RbOs2O6 (space group Fd-3m) / revPBE+D3 / cell parameter a: 10.182 Å; vs expt.: a = 10.12 Å (beta-pyrochlore)